Computed values

Calculations on Hf4NiGa (P4/mcc, no. 124) with r2SCAN yield a volume per atom of 18.7 A^3/atom.
With r2SCAN, we obtain for NiCr2SnO6 (R3, no. 146) a volume per atom of 10.4 A^3/atom.
With PET-OMat-S (machine-learned potential), we obtain for Ta2RhSi2 (P4/mbm, no. 127) (remark: doubtful: it relaxed to a cell whose proportions differ from the given one's by over 8%) a volume per atom of 15.2 A^3/atom.
Calculations on Cs2CaCl4 (I4/mmm) with r2SCAN yield a volume per atom of 35.8 A^3/atom.
With r²SCAN+rVV10, we obtain for PbCd2Cl6 (P-31m, no. 162) a volume per atom of 26.9 A^3/atom.
With r2SCAN, we obtain for Bi5Al2O12 (C2/m, no. 12) a volume per atom of 13.2 A^3/atom.
With rVV10, we obtain for C9H9ClO3 (P21, no. 4) (at 1.5 GPa) a volume per atom of 9.1 A^3/atom. In experiments on C9H9ClO3 (P21) at ambient pressure, the volume is 10.29 Å³/atom (122 K, diffraction).
With r²SCAN+SOC, we obtain for W3NbSi8 (P4/mmm) a volume per atom of 13.7 A^3/atom.
With PET-OMat-S (machine-learned potential), we obtain for Co2RuSi2 (I4/mmm, no. 139) (+2% equibiaxial strain in (001)) a volume per atom of 12.6 A^3/atom.
Calculations on Zr2Pd3Si4 (Cmce, no. 64) with r2SCAN yield a volume per atom of 15.5 A^3/atom.
Calculations on BaPd4As3 (P4/mmm, no. 123) with r2SCAN yield a volume per atom of 20.5 A^3/atom.
With r2SCAN, we obtain for Sr3EuN2Cl2 (Cm, no. 8) a volume per atom of 22.6 A^3/atom.